Calculated properties

formula, symmetry, system, functional, remark, result, measured
B2 RhGa, Pm-3m, -, LDA, -, cell volume per atom 13.1 A^3/atom, volume 13.55 Å³/atom (diffraction)
Mo2 O11 Ta2, R-3m, "V_{O} defect, site 18h at 0.16 0.84 0.08", DD-RSH-CAM, further charges may be stable, ε(2+/+) − E_v 4.38 eV; E_c − ε(2+/+) 1.07 eV, -
Sc6PdGa3, P21/m, -, r2SCAN, -, PDOS(E_F) of scandium 3d orbitals per eV per atom of Sc 0.93; PDOS(E_F) of palladium 4d orbitals per eV per atom of Pd 0.30; PDOS(E_F) of gallium 4s orbitals per eV per atom of Ga 0.030; PDOS(E_F) of gallium 4p orbitals per eV per atom of Ga 0.34, -
ordered Hg0.5Cd0.5CO3, C2/c, -, r²SCAN shifted to the HSE06 gap, -, n(589 nm) at 25° from c 1.69; n_b(589 nm) 1.90; refractive index at 589 nm in a direction 41° from the a axis 1.97, -
ordered ZnSe0.75Te0.25, P3m1, -, Stillinger-Weber (force field), -, Hill shear modulus 31.91 GPa; Hill-averaged Young's modulus 83.96 GPa; c11 139.9 GPa; c12 64.27 GPa; c13 45.63 GPa; c33 104.3 GPa, -
Al4 Co1 Fe3, P4/mmm, -, r2SCAN, -, mean Bader basin volume V_Bader of Fe 17.5 Å^3; mean Bader basin volume V_Bader of Co 18.5 Å^3; mean Bader basin volume V_Bader of Al 6.7 Å^3, -
Ga1 Ru4 Sc3, P4/mmm, -, r2SCAN, -, CIELAB lightness L* 68; CIELAB a* 2; b* coordinate in CIELAB colour space -6; C* value in CIELAB color space 6, -
Fr3Sb2Br9, P-3m1, -, r²SCAN+rVV10, -, nearest-neighbour Sb–Br distance 2.67 angstrom; nearest-neighbour Fr–Br distance 3.93 angstrom, -
LaS2, Pnma, -, r2SCAN, -, mean Bader basin volume V_Bader of La 20.2 Å^3; mean Bader basin volume V_Bader of S 24.9 Å^3, -
Mn1 Nb2 Ta2, I4/mmm, -, r2SCAN, -, bulk modulus B 203 GPa, -
Al4 Ir3 Pt1 Y2, P-4m2, 193Ir Mössbauer effect, r2SCAN, -, average isomer shift relative to Ir metal 1.24 mm/s, -
Cu2 Ga2 Se5 Zn1, Cm, -, r2SCAN, doubtful: the gap is so narrow that the bands may be inverted, electron effective mass m* 0.07 m_0, -
Ag3 La5, P4/mmm, -, r2SCAN, -, worst-axis ρ_0λ 242 ×10⁻¹⁶ Ω m², -
KBiPo2, R-3m, -, r²SCAN+rVV10 shifted to the HSE06 gap, -, ordinary refractive index at 589 nm 4.85; refractive index n in the crystallographic c direction at λ = 589 nm 4.53, -
Bi3 O2 S3, I4/mmm, +1.6% biaxial strain in the (001) plane, PET-OMat-S+D3(BJ) (machine-learned potential), -, E_strained − E_unstrained 5.911 meV per atom; mean in-plane stress σ_∥ (positive = tensile) 2.775 GPa, -
F1 I2 La1, R3m, -, vdW-DF-cx, -, ΔE_f -2.77 eV/atom, -